DFT results

RuScBa2O6 (Fm-3m, cubic) was studied in MGGAC (remark: not the ground state), where its magnetization M equals 0.30 μ_B/atom.

Within r2SCAN+U, IrFeK2O6 (Fm-3m, cubic) is found to have a plasma energy of 1.75 eV, an rms Fermi velocity ⟨v_F²⟩^(1/2) of 1.81 ×10⁵ m/s and a ρ0λ product of 30.9 ×10⁻¹⁶ Ω m².

MoPt2-type Pt2V was studied in r2SCAN, where its formation enthalpy equals -0.61 eV/atom. Experiment gives it a formation enthalpy of -111.6 kJ/mol (direct synthesis calorimetry at 1473 K).

AlPdCoTi (F-43m, cubic) was studied in r2SCAN, where its bulk modulus B0 equals 168 GPa.

MgCl2·H2O (Pnma, orthorhombic) was studied in GW (G0W0@r2SCAN), where its calculated smallest direct gap equals 9.03 eV, its quasiparticle weight at the valence band maximum equals 0.82 and its Z(CBM) equals 0.87.

A (1 1 0) slab of CoFe7 (Im-3m, cubic) (Fe3Co termination above 4 Fe) was studied in r2SCAN, where its electron work function equals 4.92 eV.

YKO2 (P63/mmc, hexagonal) was studied in r2SCAN (remark: doubtful), where its direction-averaged hole mass mh (harmonic mean) equals 1.490 m0.

Within r2SCAN, BaAg2GaS4 (I222) is found to have an electric field gradient (EFG) Vzz at gallium nuclei of 0.59 ×10²¹ V/m², an asymmetry parameter η of the Ga EFG tensor of 0.61, a Ga quadrupolar coupling constant CQ (absolute value) of 2.43 MHz, a maximum gallium nuclear quadrupole resonance (NQR) frequency of 1.29 MHz, an electric field gradient (EFG) Vzz at sulfur nuclei of -11.3 ×10²¹ V/m² and an asymmetry parameter η of the S EFG tensor of 0.24.

Within r2SCAN, DyPt4In (F-43m) is found to have a bare conduction-electron plasma energy Ep of 3.72 eV, a lowest plasmon frequency of 13.12 eV, an absorptance averaged over the solar spectrum in the opaque limit of 42 %, a visible light transmittance of a 10 nm film of 15 % and an average interband ε₂ between 800 and 2500 nm of 37.

Within HSE06+D3, antimony selenide iodide (Pnma, orthorhombic) is found to have a formation enthalpy of -0.35 eV/atom. Experimentally, it has a formation enthalpy of -77.31 kJ/mol (powder, 298 K, electromotive force).

PtIr2Rh8 (C2/m, monoclinic) was studied in r2SCAN, where its Rh 4d orbital occupancy per atom equals 8.1, its rhodium 4d band centre (filled states only, Fermi level at zero) equals -3.16 eV, its Ir 5d orbital occupancy per atom equals 7.8, its iridium 5d band centre (filled states only, Fermi level at zero) equals -3.83 eV, its Pt 5d orbital occupancy per atom equals 8.8 and its platinum 5d band centre (filled states only, Fermi level at zero) equals -3.93 eV.

Within r2SCAN, alpha-UB2C is found to have an average Bader volume of U of 17.4 Å^3, an average Bader volume of B of 7.6 Å^3 and an average Bader volume of C of 11.7 Å^3.

Within G0W0@PBE, chalcopyrite magnesium silicon diphosphide (at the r²SCAN equilibrium geometry) is found to have a calculated Eg of 2.17 eV. Experiment gives it a band gap of 2.34 eV (chalcopyrite, UV-vis-NIR transmittance).

Within HSE06 with spin–orbit coupling, free holes in In2Ag2Te3S (C2, monoclinic) is found to have a Seebeck coefficient α for a doping density of 1e+18/cm³ at 900 K of 611 μV K⁻¹, a Seebeck coefficient α for a doping density of 1e+19/cm³ at 900 K of 439 μV K⁻¹, a Seebeck coefficient α for a doping density of 1e+20/cm³ at 900 K of 253 μV K⁻¹ and a Seebeck coefficient α for a doping density of 1e+21/cm³ at 900 K of 106 μV K⁻¹.

GeI3Br4 (Amm2, orthorhombic) was studied in r2SCAN+rVV10, where its average Bader volume of Ge equals 13.1 Å^3, its average Bader volume of I equals 43.4 Å^3 and its average Bader volume of Br equals 41.8 Å^3.

S on As's site in Ba2GeAs2 (P21/c) (site 4e at 0.24 0.6 0.66) was studied in r2SCAN+rVV10 with HSE06 band edges (remark: further charges may be stable), where its trap level Et − Ev (+/-) equals 0.61 eV and its trap depth Ec − Et (+/-) equals 0.30 eV.

Y2NiIr4Si3 (P-4m2) was studied in r2SCAN, where its volume per atom equals 16.4 A^3/atom.

Nickel hopping between interstitial positions in hafnium(IV) silicate (zircon-type, charge state +2, unpaired electrons: 2) was studied in HSE06 (remark: this method missed its lab check), where its Em along [0 0 1] equals 0.79 eV.

Within r2SCAN, CdBeSi2Sb4 (I-4, tetragonal) is found to have an a-axis lattice thermal conductivity at 300 K (r2SCAN, phonon BTE) of 16.13 W/m·K, a b-axis lattice thermal conductivity at 300 K from the Boltzmann transport equation with r2SCAN of 16.13 W/m·K, a κph ∥ c (300 K, BTE, r2SCAN) of 12.55 W/m·K, a phonon MFP at 50% of cumulative κL at 300 K from the Boltzmann transport equation with r2SCAN of 309.6 nm, an isotopically pure average lattice thermal conductivity at 300 K (r2SCAN, BTE) of 15.40 W/m·K and a fractional four-phonon contribution to the inverse lifetime of heat-carrying phonons at 300 K from Boltzmann transport theory at the r2SCAN level of 11.8 %.

Within PBEsol, Al3InP4 (P3m1, trigonal) is found to have an εs of 11.2.

PdIrCa2N (P4/mmm, tetragonal) was studied in r2SCAN, where its average Bader volume of Ca equals 13.0 Å^3, its average Bader volume of Ir equals 25.1 Å^3, its average Bader volume of Pd equals 30.3 Å^3 and its average Bader volume of N equals 11.6 Å^3.

Within HSE06, WAs (Cmcm) (-3% biaxial strain in the (001) plane) is found to have an average DOS within approximately ±0.4 eV of the Fermi level of 0.458 states/eV per atom, a strain energy of 31.18 meV/atom and an average of the two in-plane principal stresses (tension taken as positive) of -9.387 GPa.

Na2Rb2CsSiP3 (Cmce, orthorhombic) was studied in LAK, where its formation enthalpy equals -0.53 eV/atom.

Within PBE0, Sn3TiCa4Si4O20 (P-1, triclinic) (remark: without LO-TO splitting) is found to have a maximum zone-center phonon frequency (no LO-TO splitting) of 992 cm⁻¹.